Computed values

Pb3CdSe4 in R-3m
functional: HSE06 hybrid DFT
theoretical energy band gap: 0.89 eV

Hf2Zr2S5Te3 in Pm, #6
functional: HSE06+D3(BJ)
theoretical energy band gap: 0.00 eV

FeGa4Al in I4/mcm, +1% uniaxial strain along [110]
functional: GGA-PBEsol
theoretical energy band gap: 0.00 eV

Ir8Cu in I4/mmm
functional: OFR2
theoretical energy band gap: 0.00 eV

Cu2Ga2Se2TeS in P1, #1
functional: HSE06 hybrid DFT
theoretical energy band gap: 1.47 eV

TcI2Cl2 in Immm
functional: r2SCAN+rVV10
theoretical energy band gap: 0.91 eV

FeS2 in C2/m
functional: r2SCAN meta-GGA
theoretical energy band gap: 0.94 eV

C20H22N4O6 in P-1, #2
functional: HSE06 hybrid DFT
theoretical energy band gap: 3.29 eV

AuAlS2 in R-3m, #166, +1% biaxial strain in the (0001) plane
functional: r2SCAN0
theoretical energy band gap: 3.50 eV

CdI2-type TiTe2
functional: optB86b-vdW
theoretical energy band gap: 0.00 eV
measured: band gap 0 eV (metallic, no gap)

rock-salt SrO
functional: HSE06 hybrid DFT
theoretical energy band gap: 4.79 eV
measured: band gap 5.8 eV

Sr2ZnNBi in P2_1/m, #11
functional: BLYP
theoretical energy band gap: 0.22 eV